Within HSE06+D3, Ca2SCl2 [P-3m1] is found to have a volume of 26 Å³ per atom.
monoclinic MoO2 [P21/c] was studied in DFT-LDA, where its volume equals 11 Å³ per atom. Measurements on it find a volume of 10.96 Å³/atom (diffraction).
hexagonal Ba3Cu2O [P-6m2] was studied in r²SCAN+rVV10, where its volume equals 28 Å³ per atom.
Within r²SCAN, orthorhombic Ba6Ag3O [Cmc2_1] is found to have a volume of 42 Å³ per atom.
orthorhombic Mo3Ru3Co2 [Pmm2] was studied in GGA-PBEsol, where its volume equals 13 Å³ per atom.
Within GGA-PBEsol, Zn3P2S8 [P-4n2] is found to have a volume of 21 Å³ per atom. When it is measured, the volume is 21.31 Å³/atom (diffraction).
monoclinic RhAsS4 [C2/m] was studied in r²SCAN+rVV10, where its volume equals 19 Å³ per atom.
Within r²SCAN, tetragonal Ca2AuZn3Ge4 [P-4m2] is found to have a volume of 19 Å³ per atom.
Within GGA-PBEsol, orthorhombic SrMn3O4 [Cmmm] is found to have a volume of 13 Å³ per atom.
Within AM05, trigonal Cu2GeTe3 [P31m] is found to have a volume of 27 Å³ per atom.
cubic K2S [Fm-3m] was studied in MACE-MPA-0 (a learned potential that was trained on PBE), at its own relaxed structure and not DFT's, where its volume equals 35 Å³ per atom. Measurements on it find a volume of 33.65 Å³/atom (diffraction).
tetragonal Ta2Co [I4/mcm] (+1.5% axial strain in the [110] direction) was studied in PET-OMAD-S (machine-learned potential), where its volume equals 15 Å³ per atom. In the lab, unstrained Ta2Co (I4/mcm) shows a volume of 15.49 Å³/atom (diffraction).
Within r²SCAN+D3(BJ)-ATM, tetragonal CaMg3Rh4N4 [I4/mmm] is found to have a volume of 13 Å³ per atom.
Within r²SCAN, Ba7Cd2Zn4Hf4O21 [C2/m] is found to have a volume of 15 Å³ per atom.
Sr4Ca4Co5Fe3O24 [P1] was studied in r²SCAN+U, where its volume equals 11 Å³ per atom.
monoclinic Hg2Zn2Se3Te [C2] was studied in GGA-PBEsol, where its volume equals 27 Å³ per atom.
Nb2PbC [P63/mmc] was studied in revTPSS, where its volume equals 16 Å³ per atom.
Within r²SCAN, orthorhombic La3ScIn2 [Ibam] is found to have a volume of 32 Å³ per atom.
tetragonal AlSbO4 [I4_1md] was studied in r²SCAN, where its volume equals 10 Å³ per atom.
rhombohedral ZnS [R3m] (+4.5% (0001) biaxial strain) was studied in r²SCAN, where its volume equals 21 Å³ per atom. In the lab, unstrained ZnS (16-layer polytype, P63mc) shows a volume of 19.78 Å³/atom (diffraction).
Within r²SCAN+U, trigonal CsCeMo2O8 [P-3m1] is found to have a volume of 23 Å³ per atom.
Within r²SCAN, monoclinic Ti2NiAs [P2_1/m] is found to have a volume of 15 Å³ per atom.
monoclinic Zr2Ti2TeSSe6 [Pm] ((1+1) SL) was studied in r²SCAN+D3(BJ), where its volume equals 24 Å³ per atom.
Within rVV10, ZrW2S5Se [Cm] (+1.5% biaxial strain in the (001) plane) is found to have a volume of 21 Å³ per atom.
cubic Ra2NpPuO6 [Fm-3m] was studied in r²SCAN, where its volume equals 18 Å³ per atom.
Within r²SCAN, cubic RuIrZnSn [F-43m] is found to have a volume of 15 Å³ per atom.
trigonal ordered Hf0.5Ti0.5S2 [P-3m1] (+2.4% (0001) biaxial strain) was studied in r²SCAN+rVV10, where its volume equals 22 Å³ per atom.
Within PET-MAD-S 1.6 (machine-learned potential), tetragonal Ti2Rh [I4/mmm] (-3% axial strain in the [001] direction) is found to have a volume of 15 Å³ per atom.
Within r²SCAN, rhombohedral Au3PdSn3 [R-3] is found to have a volume of 23 Å³ per atom.